Computed values

[BEEF-vdW] CuAu-type NbIr: N(E) within ~0.4 eV of E_F = 0.847 states/eV per atom
[r2SCAN meta-GGA] PbCr5Se8 (No. 12): μ_0M_s = 0.58 T, spin polarization at the Fermi level = 88 %
[r2SCAN meta-GGA] Ta5Nb (No. 65): G-modulus = 61.2 GPa, Young's modulus E = 166 GPa, Poisson ratio (ν) = 0.36, density = 15.3 g/cm^3, B = 198 GPa, A_U = 0.02
[DFT (PBEsol)] V2Rh2In (No. 139): mean atomic volume = 14.5 Å³/atom
[r2SCAN meta-GGA] Pd2AlSn3 (No. 224): mean atomic volume = 21.2 Å³/atom
[r2SCAN meta-GGA] HfNbMo (Amm2): ε_2^inter(3 eV) = 21, ε_2^inter(5 eV) = 9.1
[G0W0@r2SCAN] GeBrCl2 (No. 123): quasiparticle band narrowing at the Fermi energy (G₀W₀ on top of r²SCAN) = -33 %, occupied band width W_occ (G0W0 starting from r²SCAN) = 10.20 eV, G0W0 quasiparticle weight at the Fermi level (r2SCAN starting point) = 0.65
[vdW-DF-cx] La2Pd2Ag (No. 65), -1% biaxial strain in the (001) plane: N(E) within ~0.2 eV of E_F = 0.699 states/eV per atom
[r2SCAN+rVV10] Tl2SmErSe4 (No. 10) (remark: 4f levels left out): calculated band gap = 1.33 eV
[HSE06 hybrid DFT] Zn4TaNbN6 (No. 5): transverse elastic wave velocity in the polycrystal = 2.986 km s⁻¹, Debye temperature from elastic constants = 430.6 K
[r2SCAN meta-GGA] SrCu2GeS4 (I-42m): ΔE_hull = 48 meV per atom, cohesion energy = 4.06 eV/atom, density = 4.23 g/cm^3; vs experimental value: SrCu2GeS4 (trigonal): density 4 g/cm³ (directly measured, not X-ray)
[r2SCAN meta-GGA] YMg14Mn (No. 38): average Bader charge of Mg = 0.23 e, average Bader charge of Mn = -3.31 e
[r2SCAN+D3(BJ)] SnPt2S4Se2 (No. 156), +3% uniaxial strain along [1-100], other dimensions held: mean NN distance = 2.488 Å, distance from selenium to the closest atom in its first coordination shell = 2.487 Å, longest Se bond length in the first coordination shell = 2.696 Å
[DFT (PBEsol)] Mg5CdTe2SSe3 (Pmm2) (remark: doubtful: the cell and its end members may not have kept one structure): energy of mixing ΔE_mix (reference states: Mg5CdS3Se3 and Mg5CdTe3Se3, both in space group Pmm2) = 14.07 meV per atom
[r2SCAN meta-GGA] V3Cr3As2 (No. 155): mean-field transition temperature T_MF = 236 K, Weiss temperature θ_W = -492 K, spin wave (SW) bandwidth W_SW = 381 meV
[r2SCAN meta-GGA] ScZrRuFe (No. 216): lattice parameter a = 6.359 Å, density = 7.572 g/cm^3, mean NN distance = 2.753 Å, distance from scandium to the closest atom in its first coordination shell = 2.753 Å, longest Sc bond length in the first coordination shell = 2.753 Å
[r2SCAN meta-GGA] La7Sn3N2 (No. 65): G-modulus = 30.1 GPa, Young's modulus E = 77.3 GPa, Poisson ratio (ν) = 0.29, density = 6.80 g/cm^3, B = 59.6 GPa
[r2SCAN meta-GGA] Sc6Cu5 (No. 71): mean atomic volume = 18.1 Å³/atom
[r2SCAN meta-GGA] ScMnNiP2 (No. 119): L* value = 77, CIE a* = 3, b* = 7, CIELAB chroma C* = 7
[r2SCAN meta-GGA] Sr2Pt3Al5 (Cmc21): intraband plasma frequency = 3.38 eV, r.m.s. Fermi speed = 4.36 ×10⁵ m/s, ρλ = 19.9 ×10⁻¹⁶ Ω m², smallest principal plasma frequency = 2.09 eV, highest plasma frequency ω_p in any direction = 4.60 eV, resistivity scaling figure of merit ρλ for the best axis = 11.0 ×10⁻¹⁶ Ω m²
[r2SCAN meta-GGA] MnNb8O7 (No. 123): mean atomic volume = 12.8 Å³/atom
[HSE06 hybrid DFT] Si2(CN2)N2 (No. 41), N-on-Si antisite defect (N_Si): photoluminescence linewidth at 300 K for recombination of a conduction-band electron with the defect in charge state 0 = 0.84 eV
[r2SCAN meta-GGA] Ti2AuAl2 (No. 127) (remark: metallic, and in good metals electrons carry most of the heat): bulk/shear modulus ratio = 1.48, speed of longitudinal sound waves = 5.89 km s⁻¹, transverse speed of sound = 3.51 km s⁻¹, v_m = 3.88 km s⁻¹, T_D = 453 K, minimum lattice thermal conductivity = 1.1 W/(m K)
[r2SCAN meta-GGA] TiN (titanium mononitride) (No. 225), vacancy-assisted diffusion of substitutional W on Ti sites, rock-salt: three-dimensional migration energy = 4.40 eV, maximum E_saddle among steps that move the dopant = 4.40 eV
[r2SCAN meta-GGA] La3RhIrPtSn3 (No. 174): intraband plasma frequency = 2.91 eV, r.m.s. Fermi speed = 3.92 ×10⁵ m/s, ρλ = 24.5 ×10⁻¹⁶ Ω m², smallest principal plasma frequency = 2.68 eV, highest plasma frequency ω_p in any direction = 3.32 eV, resistivity scaling figure of merit ρλ for the best axis = 17.2 ×10⁻¹⁶ Ω m²
[PET-OMat-S+D3(BJ) (machine-learned potential)] Cd4Zn3S5Te2 (R3m), +1% biaxial strain in the (0001) plane (remark: without LO-TO splitting): highest phonon wavenumber at q = 0 (without LO–TO splitting) = 319 cm^-1
[DFT (PBEsol)] Li4CaSb2 (No. 166): m_h* (harmonic average over directions) = 0.265 m0, shear modulus (VRH average) = 27.90 GPa, VRH Young's modulus = 65.58 GPa, elastic stiffness coefficient c11 = 83.32 GPa, elastic stiffness coefficient c12 = 13.80 GPa
[r2SCAN meta-GGA] TiVMo3 (Cmcm) (remark: metallic, and in good metals electrons carry most of the heat): bulk/shear modulus ratio = 4.11, speed of longitudinal sound waves = 5.83 km s⁻¹, transverse speed of sound = 2.50 km s⁻¹, v_m = 2.82 km s⁻¹, T_D = 340 K, minimum lattice thermal conductivity = 0.99 W/(m K)
[r2SCAN meta-GGA] LiInZrS4 (Imma): average Bader charge of Li = 0.89 e, average Bader charge of In = 1.46 e, average Bader charge of Zr = 2.25 e, average Bader charge of S = -1.15 e
[r2SCAN+rVV10] KLiI2 (Cmcm): EFG tensor eigenvalue V_zz for K = 0.61 ×10²¹ V/m², K quadrupolar asymmetry parameter η_Q = 0.71, magnitude of the K quadrupole coupling constant = 0.896 MHz, highest-frequency K NQR line = 0.485 MHz, EFG tensor eigenvalue V_zz for Li = -0.036 ×10²¹ V/m², Li quadrupolar asymmetry parameter η_Q = 0.96
[DFT (PBEsol)] MnPtCu2 (P4/mmm): lattice parameter a = 3.734 Å, c = 3.707 Å, density = 12.12 g/cm^3, mean NN distance = 2.631 Å, distance from manganese to the closest atom in its first coordination shell = 2.631 Å, longest Mn bond length in the first coordination shell = 2.640 Å
[MS2] CaMgSi (calcium magnesium silicide) (No. 62): calculated minimum direct energy gap = 0.24 eV; vs experimental value: band gap 0.26 eV (photoemission)